| Element | First ionization potential (kJ/mol) |
|---|---|
| hydrogen | 1312 |
| helium | 2372 |